Simulation summary

## monoclinic niobium tungsten nickel germanide NbW3Ni4Ge4 [Pm], (001) in-plane biaxial strain of -0.75%
r2SCAN meta-GGA results
lattice constant a: 6.200 Å
lattice constant b: 3.601 Å
lattice constant c: 7.251 Å
density: 12.00 g/cm³
mean distance to the nearest neighbour: 2.422 Å
shortest distance from Ni to its first shell of neighbours: 2.307 Å

## trigonal tantalum chromium aluminum carbide Ta3CrAl2C2 [P3m1]
r2SCAN meta-GGA results
lattice constant a: 3.036 Å
lattice constant c: 13.52 Å
density: 10.35 g/cm³
mean distance to the nearest neighbour: 2.270 Å
shortest distance from Cr to its first shell of neighbours: 1.991 Å
longest distance from Cr to its first shell of neighbours: 1.991 Å

## Bi4Ge3O12 [I-43d]
r2SCAN0 results
lattice constant a: 10.505 Å
observed: a = 10.513 Å (X-ray diffraction)

## D023 ZrAl3
DFT (PBEsol) results
lattice constant a: 3.987 Å
lattice constant c: 17.178 Å
observed: a = 3.998, c = 17.28 Å (diffraction)